Bulk modulus: theory against experiment

hexagonal ReB2
- calculated, PBE0: 372 GPa
- calculated, vdW-DF-cx: 347 GPa
- calculated, DFT-PBE: 339 GPa
- calculated, DFT (r2SCAN): 354 GPa
- calculated, DFT-PBEsol: 357 GPa
- expt.: 360 GPa (hexagonal ReB2, synchrotron powder XRD in diamond anvil cell)
- expt.: 334 GPa
- expt.: 317 GPa (polycrystal, 300 K, resonant ultrasound spectroscopy)
- expt.: 383 GPa (hexagonal ReB2 type, 295 K, resonant ultrasound spectroscopy)

CeIrIn5 (P4/mmm)
- calculated, DFT (r2SCAN): 78.4 GPa
- expt.: 87.6 GPa (tetragonal HoCoGa5 type, powder, 295 K, high-pressure x-ray diffraction)

wüstite (FeO)
- calculated, r2SCAN+U: 159 GPa
- calculated, DFT (LDA): 218 GPa
- calculated, r2SCAN+U, Reuss's bound at 300 K: 137 GPa
- calculated, DFT-PBEsol: 210.6 GPa
- calculated, LDA, Reuss's bound, as under hydrostatic pressure: 206 GPa
- expt.: 149 GPa (cubic wustite, 298 K, isothermal, nonstoichiometric Fe_xO with x = 0.90-0.98, fitted with pressure derivative 3.5, hydrostatic X-ray compression)
- expt.: 154 GPa (298 K, isothermal)
- expt.: 153 GPa (wüstite, 298 K, isothermal, K' fixed at 4)

Na4OI2 (I4/mmm)
- calculated, r2SCAN+rVV10: 26 GPa
- calculated, DFT (r2SCAN): 23.6 GPa
- calculated, DFT-PBE: 20 GPa
- expt.: 52 GPa (tetragonal)

monoclinic Ba2MgSi2O7
- calculated, DFT (r2SCAN): 81.9 GPa
- calculated, r2SCAN+rVV10: 85 GPa
- expt.: 85 GPa (high-pressure synchrotron X-ray diffraction)

trirutile MgTa2O6
- calculated, DFT (r2SCAN): 195 GPa
- calculated, r2SCAN+rVV10: 200 GPa
- expt.: 205.8 GPa (powder, high-pressure synchrotron X-ray diffraction)

orthorhombic perovskite NdCoO3
- calculated, r2SCAN+U: 200 GPa
- calculated, DFT (r2SCAN): 198 GPa
- expt.: 165 GPa (295 K, lattice parameters under high pressure)

CdCl2-type CoCl2 (R-3m)
- calculated, r2SCAN+rVV10: 28.35 GPa
- calculated, rev-vdW-DF2: 27.32 GPa
- calculated, r2SCAN+U+rVV10: 28.1 GPa
- calculated, rVV10: 29.14 GPa
- calculated, DFT (LDA): 37.59 GPa
- expt.: 22.9 GPa

TiCo (Pm-3m)
- calculated, DFT (r2SCAN): 160.6 GPa
- calculated, DFT-PBE: 165.2 GPa
- calculated, DFT-PBEsol: 179 GPa
- calculated, vdW-DF-cx: 184.7 GPa
- calculated, PET-OMat-S (machine-learned potential): 146 GPa
- expt.: 154 GPa

CeRh2Si2 (I4/mmm)
- calculated, DFT (r2SCAN): 138 GPa
- expt.: 139 GPa (295 K, X-ray powder diffraction to 13 GPa)

B1 RbF
- calculated, hybrid DFT (HSE06): 26.8 GPa
- calculated, DFT-PBE: 25.03 GPa
- calculated, DFT (LDA): 38.4 GPa
- calculated, DFT (r2SCAN): 30.3 GPa
- calculated, DFT-PBEsol: 29 GPa
- expt.: 26.2 GPa (rocksalt, 293 K)

tetragonal TlSe
- calculated, PET-OMat-S (machine-learned potential): 20.05 GPa
- calculated, DFT-PBE: 21.17 GPa
- calculated, DFT (LDA): 34.76 GPa
- calculated, r2SCAN+rVV10: 31 GPa
- calculated, DFT (r2SCAN): 26.97 GPa
- expt.: 26.8 GPa (TlSe type (TlSe I), polycrystal, 298 K, high-pressure X-ray diffraction)

ZrO2 (Pnma)
- calculated, r2SCAN+rVV10: 173 GPa
- calculated, DFT (r2SCAN): 159 GPa
- expt.: 332 GPa (cotunnite)

Tb2O3 (C2/m)
- calculated, DFT (r2SCAN): 157 GPa
- expt.: 133 GPa (powder, synchrotron XRD)

rock-salt YSb (Fm-3m)
- calculated, hybrid DFT (HSE06): 63.9 GPa
- calculated, DFT-PBEsol: 65.49 GPa
- calculated, DFT-PBE: 60.7 GPa
- calculated, DFT (r2SCAN): 64 GPa
- calculated, PBE0: 64.3 GPa
- expt.: 58 GPa

defect chalcopyrite MnGa2Se4
- calculated, r2SCAN+rVV10: 42 GPa
- calculated, DFT (r2SCAN): 39 GPa
- expt.: 44 GPa (low-pressure tetragonal phase, high-pressure X-ray diffraction)